DFT results

Mg₃V₅B₁₂ (Pmm2) was studied in r²SCAN, where its ΔH_f equals -0.49 eV/atom.

Within r2SCAN+rVV10, Al3AsO6 (R3) is found to have a shear modulus G of 49 GPa and an elastic modulus of 122 GPa.

Within PBE, EuNbN₂ (R3̄m) is found to have a mean atomic volume of 12.8 Å3/atom.

Within r2SCAN+rVV10, Cs₃MgI₅ (I4/mcm) is found to have a mean atomic volume of 46.6 Å3/atom.

Within r2SCAN+U, PrMnGeO₅ (P1̄) is found to have a current spin polarization along the optimal direction of 0.0 %, a largest altermagnetic band splitting of 0.00 eV and an average altermagnetic (AM) splitting of opposite-spin bands of 0.000 eV.

Within r2SCAN+rVV10, BeAlF5 (P321) is found to have a calculated density of 2.66 g/cm³, an energy above the convex hull of competing phases of 12 meV atom⁻¹ and an E_coh per atom of 5.46 eV/atom.

In experiments on InPS4 (I-4), the volume is 23.87 Å³/atom (diffraction). InPS4 (I-4) was studied in HSE06, where its mean atomic volume equals 25.4 Å3/atom.

Within PET-OMAD-S (machine-learned potential), YCdPb (F4̄3m) (remark: without LO-TO splitting) is found to have a maximum zone-center phonon frequency (no LO-TO splitting) of 148 cm⁻¹.

LiRaTeF (P4/nmm) was studied in HSE06, where its ΔH_f equals -2.43 eV/atom.

ScPdAl (P6₃/mmc) was studied in r²SCAN, where its calculated density equals 5.70 g/cm³, its energy above the convex hull of competing phases equals 50 meV atom⁻¹, its E_coh per atom equals 4.75 eV/atom and its density of states at the Fermi level equals 0.44 per eV per atom.

ordered Hf₀.₇₅Ti₀.₂₅N (Pm3̄m) was studied in vdW-DF-cx, where its mean atomic volume equals 11.0 Å3/atom.

NbSe (P-6m2) was studied in r²SCAN, where its ΔH_f equals -0.68 eV/atom.

Within r²SCAN, Os₂AlSi (Fm3̄m) is found to have a resistivity ρ at 300 K of 8.3 μΩ-cm.

GaAl2P3 (I-4m2) (-0.8% uniaxial strain along [001]) was studied in PBEsol (remark: doubtful), where its average electron effective mass equals 0.34 m_e.

MnInCl₃ (Pm3̄m) was studied in r²SCAN, where its ΔH_f equals -1.35 eV/atom.

Within PBE+D3(BJ), a free-standing 2D crystal of YBiSSe₂ (R3m) (2 layers) is found to have a cleavage energy of 0.43 J/m².

Ca2Pd4GeSb (Pmn21) was studied in r²SCAN, where its ΔH_f equals -0.81 eV/atom.

K₃InP₂ (Ibam) was studied in r2SCAN+rVV10, where its ΔH_f equals -0.53 eV/atom.

Within PBEsol, ordered Ge₀.₅Si₀.₅C (P4̄m2) (-0.5% uniaxial strain along [001]) is found to have a bulk modulus of 206 GPa.

Within PBEsol+DMFT at 600 K with a fixed double counting, TiFeCo₄Si₂ (I4₁/amd) (double counting: fixed, kelvin: 600) is found to have a magnetic-ion PDOS normalized to the total DOS at the poorer DMFT gap edge (0 when the gap is absent or determined by a wide band) of 0.0 %.

Within PET-OMAD-S (machine-learned potential), CrB-type CaSi is found to have a minimum optical phonon frequency ω_min at the Γ point (imaginary modes negative) of 164.0 cm⁻¹.

NpOs2Si2 (I4/mmm) was studied in PBE, where its theoretical bandgap equals 0.00 eV.

Within r2SCAN with independent particles and HSE06's gap, Ba3Ti2O7 (I4/mmm) is found to have a high-frequency dielectric constant ε_∞ in the independent-particle approximation of 4.76, an Abbe number V_d of 20.2, a spread in the absorption edge across light polarizations of 0.58 eV and an abs. coeff. (589 nm) of 0.00 per μm.

mixed-valence perovskite CsAuCl₃ was studied in r²SCAN, where its V_zz(Cl) equals 26.88 10²¹ V/m², its asymmetry parameter of the electric field gradient at the chlorine site equals 0.06, its pure quadrupole resonance frequency of ³⁵Cl equals 26.57 MHz and its C_Q(³⁵Cl) equals 53.10 MHz.